Calculations on SnSi₅C₆ (P1, #1) with r2SCAN meta-GGA yield a bulk modulus of 188 GPa.
With PBE0, we obtain for ReCuO₄ (I4₁cd, #110) a bulk modulus of 35 GPa. In experiments on it, the bulk modulus is 26 GPa (295 K, synchrotron X-ray diffraction in a diamond anvil cell with helium).
Calculations on MoScB₄ (Pmma, #51) with r2SCAN meta-GGA yield a bulk modulus of 249 GPa.
With PET-OMat, Reuss's bound at 300 K, on a structure that the potential relaxed and DFT didn't, we obtain for γ-CuI a bulk modulus of 40 GPa. In experiments on it, the bulk modulus is 36.6 GPa (powder, high-pressure neutron diffraction).
Calculations on RuLa₂BaO₇ (P2₁/c, #14) with r2SCAN meta-GGA yield a bulk modulus of 100 GPa.
With r²SCAN+U+rVV10, we obtain for CrCl₃ (C2/m, #12) a bulk modulus of 24 GPa.
Calculations on Ti₂MgC (R3m, #160) with DFT (PBEsol) yield a bulk modulus of 101 GPa.
With r2SCAN meta-GGA, we obtain for AgKF₅ (C2/m, #12) a bulk modulus of 28 GPa.
Calculations on C₁₀H₈ClN₃O₂Zn (P1̄, #2) with r²SCAN+rVV10 yield a bulk modulus of 16 GPa.
Calculations on Ti₂Zr₃Al (P4/mmm, #123) with HSE06 hybrid DFT yield a bulk modulus of 104 GPa.
With r2SCAN meta-GGA, we obtain for Bi₂S₆O₂₁ (P1̄, #2) a bulk modulus of 32 GPa.
With r2SCAN meta-GGA, we obtain for In₃MgSr₄ (Im3̄m, #229) a bulk modulus of 28 GPa.
With r2SCAN meta-GGA, we obtain for Y₄SiAs₂Se (I4̄m2, #119) a bulk modulus of 78 GPa.
With r2SCAN meta-GGA, we obtain for Ag₂Sr₂Ge (C2/c, #15) a bulk modulus of 46 GPa.
Calculations on ordered GeSe₀.₇₅S₀.₂₅ (P1̄, #2) with r²SCAN+rVV10 yield a bulk modulus of 29 GPa.
With r2SCAN meta-GGA, we obtain for GaPd₃La₄ (Pmm2, #25) a bulk modulus of 63 GPa.
Calculations on ZnPd₄Sr₂Ge₃ (P4̄m2, #115) with r2SCAN meta-GGA yield a bulk modulus of 93 GPa.
Calculations on AlIn₃P₃As (Pmm2, #25) with r2SCAN meta-GGA yield a bulk modulus of 71 GPa.
With r2SCAN meta-GGA, we obtain for Ba₇NbB₆O₁₈ (R3̄, #148) a bulk modulus of 64 GPa.
With r2SCAN meta-GGA, we obtain for PdNiTe (Pnma, #62) a bulk modulus of 130 GPa.
With r2SCAN meta-GGA, we obtain for Al₄CoRu₃La₂ (P4̄m2, #115) (fixed La₂Ru₃CoGa₄ cell) a bulk modulus of 112 GPa.
Calculations on AlBa₂O₄ (I4/mmm, #139) with SevenNet-l3i5 (machine-learned potential) yield a bulk modulus of 83 GPa.
Calculations on pseudobrookite Ti₂CoO₅ with r²SCAN+U yield a bulk modulus of 188 GPa.
With r2SCAN meta-GGA, we obtain for FeCo₂Ge (P4/mmm, #123) a bulk modulus of 198 GPa.